Computed values

TiCu2Ga (space group F-43m) by TM → density of electronic states g(E) within roughly 0.2 eV on either side of the Fermi level 0.502 states/eV per atom, mean Fermi speed 3.873 10⁵ m/s, energy relative to the Fm-3m phase 58.33 meV per atom
V3GaN(130) surface (space group Cmcm), Ga termination above 3 V by r2SCAN → surface energy γ 1.77 J/m^2
Ti3TaC4 (space group Pm-3m) by r2SCAN → temperature coefficient of resistivity at 300 K 0.50 % per K, ρ(77 K) 0.90 micro-ohm cm, 8 nm wire resistivity at 300 K along the best of three axes 21 micro-ohm cm, electronic mean free path λ at T = 300 K weighted by contribution to the current 9.7 nm, transport relaxation time τtr (Drude model, 300 K) 13 fs, electronic thermal conductivity κe at 300 K estimated using the Wiedemann-Franz law 52 W/m·K
HgIn4As4Se (space group R3m) by r2SCAN+rVV10 (remark: may be too low, without LO-TO splitting) → highest phonon frequency ω_max 232 cm⁻¹
Hf4TiZn3 (space group P4/mmm) by r2SCAN → average Bader volume of Hf 18.6 Å3, average Bader volume of Ti 14.8 Å3, average Bader volume of Zn 19.2 Å3
KTiS2 (space group R-3m) by HSE06 → largest unsigned sphere-projected magnetic moment among titanium sites 0.82 Bohr magnetons
AlPt2In (space group Pmm2) by BLYP → calculated band gap Eg 0.00 eV
Fe2GaO4 (space group C2/c) by r2SCAN+U → TCW 71 K
Cu2Cd0.75Mn0.25SiS4 (space group Pmn21), randomly mixed alloy by HSE06 → calculated band gap Eg 2.48 eV
ZB GaAs by GFN1-xTB (tight binding) → cell volume per atom 24.1 Å3/atom; vs lab value: volume = 22.59 Å³/atom (diffraction)
cubic NiAl(110)/chalcopyrite AgGaTe2(110) by r2SCAN+rVV10 (remark: this method failed a lab check: work of separation) → work of interfacial separation 1.24 J/m^2
Ag2NiPdF6 (space group P-1) by HSE06 → largest unsigned sphere-projected magnetic moment among nickel sites 1.74 Bohr magnetons
Ca2CuZn2P3 (space group P63/mmc), substitutional magnesium impurity at the copper site, in the growth environment that most promotes this defect by r2SCAN with HSE06 band edges → formation energy ΔEf with the Fermi level at the center of the bandgap 1.62 eV
Rb2SrOsO6 (space group Fm-3m) by r2SCAN → electron effective mass 0.88 m0
In2TeS2 (space group I41md), conduction-band electrons by HSE06 + spin-orbit coupling → 900 K Seebeck coefficient when doped to 1e+18 carriers per cubic centimeter -463 uV/K, 900 K Seebeck coefficient when doped to 1e+19 carriers per cubic centimeter -270 uV/K, 900 K Seebeck coefficient when doped to 1e+20 carriers per cubic centimeter -111 uV/K
fcc Co(100)/cubic CaO(100) by r2SCAN+rVV10 → minimum interfacial distance 2.28 angstrom, interface dipole barrier 2.54 eV
C in place of Si at the interface of TiSi(010) on Si(110), 1.59×10¹⁴ per cm² by r2SCAN (remark: another sort of site lies lower; an idealized interface; this method failed its lab check) → electron Schottky barrier height 0.33 eV, Schottky barrier height for holes 0.45 eV
BaPtBi (space group Imma) by r2SCAN+rVV10 → mean imaginary part of the interband dielectric function from 800 to 2500 nm 14
Pb4SiGe3 (space group P3m1) by TM → density of electronic states g(E) within roughly 0.2 eV on either side of the Fermi level 0.186 states/eV per atom
BaSrAu2Si2 (space group P-6m2), superlattice period 2 + 2 by r2SCAN → density of electronic states g(E) within roughly 0.4 eV on either side of the Fermi level 0.557 states/eV per atom
Hf2NbCu (space group P4/mmm) by r2SCAN → electric field gradient Vzz at Hf 11.4 ×10²¹ V/m², Hf quadrupolar asymmetry parameter ηQ 0.00, unsigned quadrupole coupling constant (QCC) of Hf 926 MHz, highest NQR transition frequency for Hf 199 MHz, electric field gradient Vzz at Nb 8.27 ×10²¹ V/m², Nb quadrupolar asymmetry parameter ηQ 0.00
Ca2LaTaO6 (space group Pc), substitutional silver impurity at the calcium site (4-fold site), site fraction 1/8 by HSE06 → calculated max. energy gap near EF 3.453 eV, calculated ε(lowest unoccupied) − ε(highest occupied) 1.951 eV, total spin moment ms of the cell 1 Bohr magnetons, maximum spin magnetic moment on a single atom 0.439 Bohr magnetons
Mn2Co3Au3 (space group Pmmm) by r2SCAN (remark: without LO-TO splitting) → ω_max(Γ) 238 cm⁻¹
NdScO3 (space group Pnma), 600 K by r2SCAN → median heat-carrier MFP 31 nm, median speed of heat-carrying phonons 3.2 km s⁻¹, median heat-carrier lifetime 7.3 ps
BaHgCr2O8 (space group R-3) by r2SCAN → ab-plane hole mass 3.2 m0
K2CuF4 (space group Cmce) by HSE06 → calculated direct band gap 4.67 eV
Cs3GaP2 (space group P21/c) by r2SCAN+rVV10 → effective electron mass in the b direction 0.34 m0, electron effective mass at 2° from the normal to the ab plane 0.37 m0, electron effective mass at 2° from the a axis 0.57 m0
SrEu(CN2)Cl2 (space group Cm) by r2SCAN shifted to the HSE06 gap → direct absorption edge (α = 1 μm⁻¹) 3.41 eV, calculated E_onset − Eg 0.18 eV, direct absorption edge (α = 10 μm⁻¹) 3.51 eV, α at 589 nm (direct transitions only) 0.00 per μm, ideal PCE at 0.5 μm absorber thickness (direct transitions only) 1.6 %
Zr2Ti4N3S3 (space group C2/c) by r2SCAN → S 3p orbital occupancy per atom 4.6, centre of gravity of the occupied S 3p states with respect to the Fermi energy -5.36 eV
InGaZnO4 (space group P2/m), vacancy–vacancy complex (V_O–V_O), long-range-ordered alloy by r2SCAN (remark: v_O–v_O(+4) may not be converged) → charge-state transition level (+4/+2) referenced to the VBM 0.82 eV
Rb2AlH4F (space group P4/mmm) by AFQMC on cohesion (with the RPA's size correction) → cohesive energy from auxiliary-field quantum Monte Carlo 2.85 eV per atom, fraction of the cohesive energy due to electron correlation 28 %
tetragonal HgCdTe2(100) [zincblende (110)]/wurtz-stannite AgCd2GaS4(100) heterostructure by r2SCAN+rVV10 with HSE06 band edges → valence-band offset (film minus the substrate) 1.08 eV, conduction-band offset (film minus the substrate) -0.71 eV